Simulation summary

formula  symmetry  system  theory  remark  mean atomic volume [Å3/atom]  experimental value
COS  R3m  +1% biaxial strain in the (10-10) plane  r²SCAN+D3(BJ)  -  21.1  -
monoclinic Tl3CrF6  P21/c  -  r²SCAN+U  -  18.1  -
monoclinic Sc6BC  P2/m  biaxial ε∥ = -1.6%, (001) plane  r²SCAN  -  20.1  -
NaCdPO4  I-4  -  r²SCAN  -  15.4  NaCdPO4 (Pna21): volume 12.71 Å³/atom (diffraction)
Rb3TlAu6Se5  P31m  -  r²SCAN+rVV10  -  30.2  -
NiGeRuO5  I4/mmm  -  r²SCAN+U  -  11.7  -
tetragonal BaPdAlSi2  I-4m2  -  r²SCAN  -  20.1  -
Ag2Zn2AlGaS6  P1  -  HSE  -  21.1  -
triclinic C15H11CrNO3  P-1  -  r²SCAN+rVV10  -  10.0  -
tetragonal K2Ce(PO4)2  I41/amd  -  vdW-DF-cx  -  16.1  volume 15.86 Å³/atom (diffraction)
trigonal Ba2LaS3  P-3m1  -  r²SCAN+rVV10  -  29.6  -
tetragonal Mn2CuGe  P4/mmm  -  HSE  doubtful: it relaxed to a cell whose proportions differ from the given one's by over 8%  15.3  -
trigonal Gd6RuSi2S14  P3  -  r²SCAN  -  21.0  -
hexagonal Y3Mg3Rh2Au  P-62m  -  r²SCAN  -  21.2  -
monoclinic NaCoTaO4  C2/m  -  r²SCAN+U  -  11.9  -
tetragonal Nb2Mo  I4/mmm  -  r²SCAN  -  17.1  -
trigonal Zn6SSeTe4  P3m1  -  GGA-PBEsol  -  25.5  -
monoclinic Cd3Mg3S4Se2  C2/m  -  PBEsol+D3  -  19.3  -
orthorhombic K2CrO4  Pnma  -  rev-vdW-DF2  -  16.6  volume 16.84 Å³/atom (diffraction)
Yb2CuGe6  Amm2  -  r²SCAN  -  19.4  -
monoclinic Cs2KNa2ReO6  C2/m  -  r²SCAN  -  18.6  -
orthorhombic CaAu2Al  Pnma  -  r²SCAN  -  20.4  -
trigonal NbWMn4  P-3m1  -  vdW-DF3-opt1  -  12.4  -
La3ZrP5  P63/mcm  -  r²SCAN  -  22.5  -
orthorhombic Ba3Ca3Mo2N8  P212121  -  r²SCAN  -  18.2  -
monoclinic ordered ZrTe0.75S0.25  Pm  -  GGA-PBEsol  -  22.2  -
orthorhombic BeAl2O4  Pnma  -  r²SCAN+rVV10  -  8.1  volume 8.12 Å³/atom (298 K, diffraction)
hexagonal Sc3In  -  -  r²SCAN+rVV10  -  22.9  volume 23.13 Å³/atom (diffraction)
Pt3S4  C2/m  -  vdW-DF-cx  -  16.8  -
rhombohedral Rb2Mg3PaF12  R-3m  -  r²SCAN  -  14.6  -
Tl2AgCuF8  P-1  -  r²SCAN  -  14.3  -
orthorhombic CuCoGaO4  Imma  -  r²SCAN+U  -  10.2  -